Calculated properties

| Compound | Symmetry | Case | Functional | Remark | Result | experiment |
|---|---|---|---|---|---|---|
| Sc$_{6}$Cu$_{2}$In | No. 71 | - | r²SCAN | - | partial DOS of Sc 3d states at E$_{F}$ per eV and Sc atom 0.73; partial DOS of Cu 3d states at E$_{F}$ per eV and Cu atom 0.10; partial DOS of In 5s states at E$_{F}$ per eV and In atom 0.020; partial DOS of In 5p states at E$_{F}$ per eV and In atom 0.28 | - |
| CrRhPt2 | P4/mmm | - | r²SCAN | - | partial DOS of Cr 3d states at E$_{F}$ per eV and Cr atom 1.18; partial DOS of Rh 4d states at E$_{F}$ per eV and Rh atom 1.31; partial DOS of Pt 5d states at E$_{F}$ per eV and Pt atom 0.90 | - |
| LaMnInSe$_{3}$ | No. 11 | - | r²SCAN+rVV10 | - | net spin moment 0.00 Bohr magnetons per atom | - |
| YCo$_{2}$In$_{5}$ | No. 71 | - | r²SCAN+SOC | - | orbital moment of Co for a-axis magnetisation 0.080 μB | - |
| Sc$_{3}$ZnAl$_{3}$Ge$_{2}$ | No. 189 | (10$\bar{1}$0) surface, 5.9 Å film | GGA-PBEsol | doubtful | E$_{vac}$ − E$_{F}$ 3.41 eV | - |
| CrHfAs$_{2}$ | No. 164 | - | r²SCAN+rVV10 | - | average volume per atom 18.3 Å³ per atom | - |
| wurtzite GaN | - | Ge on the Ga site, in the growth that favours it most | r²SCAN with HSE06 band edges | further charges may be stable | defect formation energy of the +1 charge state for E$_{F}$ at the valence band edge -1.39 eV; defect formation energy of the 0 charge state for E$_{F}$ at the valence band edge 1.78 eV | - |
| Na2AgNdI6 | R3 | - | r²SCAN+rVV10 shifted to the HSE06 gap | - | long-wavelength limit of the optical refractive index n$_{∞}$ 1.99; high-frequency dielectric constant 3.97; refractive index n (λ = 589 nm) 2.07; long-wavelength refractive-index anisotropy 0.070; birefringence Δn at 589 nm 0.084; Abbe number 18 | - |
| VCr$_{4}$Al | No. 216 | - | HSE06 | - | computed E$_{gap}$ 0.00 eV | - |
| antiperovskite Ca$_{3}$GeN | - | (110) surface, a half-occupied layer of Ca termination above CaGeN | r²SCAN | - | isotropic surface stress f (tensile positive) 0.4 N/m | - |
| FeAg3C6N6 | P-31m | - | MACE-MPA-0 (machine-learned potential) | - | average volume per atom 17.2 Å³ per atom | - |
| Cs$_{2}$Sr$_{2}$TiNb$_{2}$O$_{10}$ | No. 42 | - | r²SCAN | - | density 5.41 g/cm³; atomisation energy per atom 6.01 eV/atom | - |
| Fe5Pd7 | P4/mmm | (111) surface | r²SCAN | - | surface energy per unit area 1.89 J/m2 | - |
| ordered Ga$_{0.4}$Al$_{0.6}$P$_{0.6}$As$_{0.4}$ | No. 160 | -1% biaxial strain in the (0001) plane | r²SCAN | - | energy relative to the unstrained structure 2.598 meV/atom; average in-plane normal stress (+ tensile, − compressive) -1.977 GPa | - |
| KMgBr$_{2}$Cl | No. 11 | - | r²SCAN | - | one-dimensional √⟨u²⟩ for Br at 0 K 5.0 pm; one-dimensional √⟨u²⟩ for Br at 300 K 13.4 pm | - |
| Ti$_{5}$Ge$_{4}$ | No. 62 | (001) surface, 2 Ti termination above 2 Ti and Ge | r²SCAN | - | Δz of surface Ti (positive away from the slab center) -0.41 Å | - |
| Fe4Rh3Pd | Im-3m | - | r²SCAN | - | shear modulus of elasticity 52 GPa; elastic modulus 144 GPa | - |
| Ca$_{2}$Pt$_{3}$O$_{8}$ | No. 166 | - | r²SCAN+rVV10 | - | average volume per atom 13.1 Å³ per atom | volume = 13.13 Å³/atom (diffraction) |
| Cs$_{2}$PtTeSe | No. 44 | - | r²SCAN+rVV10 | - | occupation n_5p per Te atom 4.7; centroid of the occupied Te 5p PDOS (E$_{VBM}$ = 0) -2.47 eV; occupation n_4p per Se atom 4.9; centroid of the occupied Se 4p PDOS (E$_{VBM}$ = 0) -2.55 eV | - |
| Ga$_{2}$SiS | No. 122 | temperature: 900, bands: hse06, carriers: holes, doping: 19 | perturbation theory (r²SCAN) | - | high-frequency dielectric constant used as input to AMSET 10.2 | - |
| Ba$_{2}$HgF$_{6}$ | No. 71 | - | r²SCAN | - | energy separation between the two highest valence bands 0.06 eV | - |
| LaGaN | No. 166 | - | r²SCAN | - | absolute value of the nuclear quadrupole coupling constant of gallium 10.1 MHz; highest Ga NQR frequency 5.06 MHz; main component V$_{zz}$ of the EFG tensor at N 3.24 ×10²¹ V/m²; asymmetry parameter η of the N EFG tensor 0.00; absolute value of the nuclear quadrupole coupling constant of nitrogen 1.60 MHz; highest N NQR frequency 1.20 MHz | - |
| LaAuGe | No. 194 | - | HSE06 | - | computed E$_{gap}$ 0.00 eV | - |
| K$_{2}$Si$_{4}$O$_{9}$ | No. 176 | electrons in the conduction band | HSE06+SOC | - | Seebeck coefficient at 300 K and a carrier concentration of 1e+18 cm⁻³ -395 uV/K; Seebeck coefficient at 300 K and a carrier concentration of 1e+19 cm⁻³ -205 uV/K; Seebeck coefficient at 300 K and a carrier concentration of 1e+20 cm⁻³ -61 uV/K | - |
| AlC$_{3}$NS$_{2}$Cl$_{5}$ | No. 2 | - | r²SCAN+rVV10 | - | average volume per atom 21.6 Å³ per atom | volume = 22.63 Å³/atom (293 K, diffraction) |
| AgZn$_{7}$Al$_{12}$ | No. 148 | - | r²SCAN | - | average QTAIM atomic volume of Ag 19.7 Å3; average QTAIM atomic volume of Zn 17.4 Å3; average QTAIM atomic volume of Al 15.1 Å3 | - |
| CdAsSe$_{2}$Br | No. 12 | - | r²SCAN+rVV10 | - | bulk modulus B 31 GPa | - |
| Sc$_{8}$SnS$_{4}$ | No. 87 | - | r²SCAN | - | imaginary dielectric function ε$_{2}$ (interband only) at 0.5 eV 60; imaginary dielectric function ε$_{2}$ (interband only) at 0.75 eV 54; imaginary dielectric function ε$_{2}$ (interband only) at 1 eV 35; imaginary dielectric function ε$_{2}$ (interband only) at 1.25 eV 22; imaginary dielectric function ε$_{2}$ (interband only) at 1.5 eV 15; imaginary dielectric function ε$_{2}$ (interband only) at 2 eV 12 | - |
| Y$_{2}$Co$_{2}$Te | No. 194 | - | r²SCAN | - | absorption cross section per unit volume of a small sphere in water from 400 to 700 nm 14 μm²/μm³; absorption cross section per unit volume of a small sphere in water from 700 to 1350 nm 5.2 μm²/μm³ | - |
| FeIrBr$_{6}$ | No. 5 | temperature: 300, mass of: Ir, mass: 117.0 | Boltzmann equation in r²SCAN+U+rVV10, with Ir's mass set to 117 | - | mean relative phonon linewidth at 300 K (BTE, r2SCAN+U, one element's mass changed) 1.28 %; interband tunnelling share of the lattice thermal conductivity at 300 K (Boltzmann equation, r²SCAN+U, modified mass for one element) 1.84 %; four-phonon scattering fraction for heat-carrying phonons at 300 K (BTE, r2SCAN+U, one element's mass changed) 8.6 %; phonon MFP at 50% κ$_{L}$ accumulation at 300 K from the r2SCAN+U BTE with the atomic mass of one element modified 29.7 nm | - |
| K2LiMnAs2 | Ibam | - | r²SCAN+rVV10 | - | net spin moment 0.67 Bohr magnetons per atom | - |
| tetragonal NaBH$_{4}$ | No. 137 | - | r²SCAN | in the model cell's axes, which needn't be the real crystal's | elastic stiffness coefficient c$_{11}$ 44.2 GPa; elastic stiffness coefficient c$_{12}$ 7.7 GPa; elastic stiffness coefficient c$_{13}$ 12.0 GPa; elastic stiffness coefficient c$_{33}$ 49.2 GPa; elastic stiffness coefficient c$_{44}$ 9.9 GPa; elastic stiffness coefficient c$_{66}$ 8.9 GPa | - |